First-principles data

Calculations on Ta2Nb9 [C2/m] with r²SCAN yield a mean Bader charge (Ta) of -0.15 e and a mean Bader charge (Nb) of 0.03 e.
With r²SCAN+rVV10, we obtain for Cs2Cu2GeS6Ti [C2, No. 5] a shear modulus of 11 GPa and a Young's modulus of 27 GPa.
Calculations on Hf2Rh2BiSb [Pm] with r²SCAN shifted to the HSE06 gap yield a refractive index at 589 nm (along a) of 4.70, a refractive index at 589 nm (along b) of 4.71 and a refractive index at 589 nm (perpendicular to the ab plane) of 4.73.
With r²SCAN+rVV10, we obtain for AsBi3Sr6 [P21/c, No. 14] a theoretical band gap of 0.74 eV.
Calculations on MgNiO8P2Sr [P-1, No. 2] (for T = 300 K) with r²SCAN+U yield a cubic forces at classical thermal displacements percent of harmonic of 13, a four phonon percent of heat carrying phonons scattering of 10 and a tunnelling percent of conductivity of 16.
With r²SCAN, we obtain for BaNi5Sb3 [Cmcm, No. 63] an interband ε2 (0.5 eV) of 67, an interband ε2 (0.75 eV) of 47, an interband ε2 (1 eV) of 35, an interband ε2 (1.25 eV) of 24, an interband ε2 (1.5 eV) of 20 and an interband ε2 (2 eV) of 13.
Experimentally, BaF4Fe (Cmc21) has a density of 4.74 g/cm³. Calculations on BaF4Fe [Cmc21, No. 36] with HSE yield a theoretical least direct gap of 3.92 eV, a theoretical band gap with spin-orbit coupling of 3.91 eV, a density of 4.79 g/cm³ and an energy above competing phases of 1 meV/atom.
With AFQMC, we obtain for CsH4RbSi2 [P1, No. 1] a cohesive energy of 2.727 eV/atom.
With r²SCAN+rVV10, we obtain for InS3Y [Ama2, No. 40] a mean Bader basin volume (Y) of 14.5 Å³, a mean Bader basin volume (In) of 19.0 Å³ and a mean Bader basin volume (S) of 32.9 Å³.
With r²SCAN, we obtain for Ca3O6Re [P21/c, No. 14] a Neel temperature of 38 K, a mean field temperature of 60 K, a Curie Weiss temperature of 55 K, a magnon bandwidth of 49 meV, a fastest magnon speed of 4.9 km/s and a slowest magnon speed of 0.94 km/s.
Calculations on Pt4Tm3 [R-3, No. 148] with r²SCAN yield a density of 15.63 g/cm³, an energy above competing phases of -9 meV/atom and a states at Fermi level of 0.32 per eV per atom.
Calculations on Ba3Ta2Se8 [P2] with r²SCAN+rVV10 yield a mean Bader charge (Ba) of 1.50 e, a mean Bader charge (Ta) of 1.91 e and a mean Bader charge (Se) of -1.04 e.
Calculations on a Te-on-Br substitution in a sheet of Br2FY (substitution level 1/18) with r²SCAN yield an electron affinity of 5.45 eV.
Experimentally, SiTa2 (I4/mcm) has a band gap of 0 eV (metallic, no gap). With r²SCAN, we obtain for SiTa2 [I4/mcm, No. 140] a theoretical band gap with spin-orbit coupling of 0.00 eV.
Calculations on AcI3 [P-6] with r²SCAN+rVV10 yield a theoretical band gap of 3.18 eV.
Calculations on C18H14N4O2 [P-1] with r²SCAN+rVV10 yield an energy above hull of 203 meV/atom, a cohesive energy of 5.27 eV/atom and a density of 1.55 g/cm³.
With HSE, we obtain for Li4RuIrO6 [C2] a theoretical band gap of 1.06 eV.
With r²SCAN, we obtain for Ag3AlAu6 [P21/m, No. 11] a mean Bader charge (Ag) of 0.21 e, a mean Bader charge (Au) of -0.43 e and a mean Bader charge (Al) of 1.93 e.
With HSE, we obtain for Pb7Ti8SiO32 [Fmm2] a theoretical band gap of 2.68 eV.
Calculations on BaMnO6Te [P312, No. 149] (for T = 300 K) with r²SCAN+U yield a lattice thermal conductivity (a) of 9.8 W/(m K), a lattice thermal conductivity (b) of 9.8 W/(m K) and a lattice thermal conductivity (c) of 4.7 W/(m K).
Calculations on Cu2In3Mg3Pd [P-62m, No. 189] with r²SCAN yield a states at the Fermi level per eV per atom of its element (Pd 4d) of 0.14, a states at the Fermi level per eV per atom of its element (Cu 3d) of 0.095, a states at the Fermi level per eV per atom of its element (In 5s) of 0.13 and a states at the Fermi level per eV per atom of its element (In 5p) of 0.43.
Calculations on negative charge carriers (e⁻) in H6MgSr2 [P-3m1, No. 164] with r²SCAN with spin–orbit coupling yield a Seebeck coefficient at 300 K (doping 1e+18 per cm³) of -548 μV/K, a Seebeck coefficient at 300 K (doping 1e+19 per cm³) of -352 μV/K, a Seebeck coefficient at 300 K (doping 1e+20 per cm³) of -168 μV/K and a Seebeck coefficient at 300 K (doping 1e+21 per cm³) of -49 μV/K.
Calculations on Mn6Ti5V [Immm, No. 71] with r²SCAN yield a resistivity times mean free path along worst axis of 12.3 ×10⁻¹⁶ Ω m² and a spin polarisation of current of -22 %.
Experiment gives TiNi3 (P63/mmc) a formation enthalpy of -175 kJ/mol, or -0.454 eV/atom (solution calorimetry in liquid Al). With RPA@r²SCAN, we obtain for L12 TiNi3 [Pm-3m] a formation energy of -0.42 eV per atom.
Calculations on a N-on-O substitution in tin-oxygen glass (33.3 at.% Sn and 66.7 at.% O) (arithmetic mean over sites, Fermi level at EV, with respect to molecular N2 and molecular O2) with HSE (remark: this method failed its lab check; a learned potential made the glass) yield a formation energy (charge +1) of 2.57 eV, a formation energy (charge 0) of 4.68 eV and a formation energy (charge -1) of 6.57 eV.
Calculations on Sr3Ti2O6 [I4/mmm] with r²SCAN+rVV10 yield a formation energy of -3.22 eV per atom.
Calculations on Ge2IrSr [Cmcm, No. 63] with r²SCAN yield a colour CIELAB (L*) of 76, a colour CIELAB (a*) of -1, a colour CIELAB (b*) of 10 and a colour CIELAB (C*) of 11.
With r²SCAN with spin–orbit coupling, we obtain for AgCuIn2Se4 [I-4, No. 82] (remark: The undoped crystal's own electrons and holes change the coefficient by 10 μV/K or more up to 10¹⁸ per cm³ at 300 K, up to 10¹⁹ at 600 K and up to 10²⁰ at 900 K, and the second set's often at heavier doping and lower temperature too. Those values, of which some even have their sign reversed, hang on the gap, and on giving electrons and holes the same relaxation time. r2SCAN usually makes a gap too narrow. HSE06 gives these bands a gap of 0.77 eV) a undoped conductivity over relaxation time (a, 300 K) of 0.12 ×10¹⁸ per Ω m s, a undoped conductivity over relaxation time (a, 600 K) of 0.79 ×10¹⁸ per Ω m s, a undoped conductivity over relaxation time (a, 900 K) of 1.9 ×10¹⁸ per Ω m s, a undoped conductivity over relaxation time (c, 300 K) of 0.13 ×10¹⁸ per Ω m s, a undoped conductivity over relaxation time (c, 600 K) of 0.82 ×10¹⁸ per Ω m s and a undoped conductivity over relaxation time (c, 900 K) of 2.0 ×10¹⁸ per Ω m s.
Experimentally, Sb2SnZn (I-42d) has a = 6.28, c = 12.56 Å (chalcopyrite). Calculations on chalcopyrite Sb2SnZn with r²SCAN+D3 yield a lattice constant a of 6.276 Å and a lattice constant c of 12.591 Å.
Calculations on Ca2MgZnGa4Al2 [C222] with r²SCAN yield a density of states within about 0.4 eV of the Fermi level of 0.219 states/eV per atom, a highest zone-centre vibration of the computed cell of 318.7 cm⁻¹ and an energy of mixing from CaMgGa2Al and CaZnGa2Al in the I-4m2 structure of 5.968 meV/atom.
Calculations on Sn on Zn's site in Zn2Sn2AsP3 [C2] (in the growth that favours it most) with r²SCAN with HSE06 band edges yield a formation energy with Fermi level in mid gap of 0.87 eV.
With r²SCAN, from the optical spectrum, we obtain for CdNi4Tm [F-43m, No. 216] a plasma energy of the free electrons of 3.76 eV.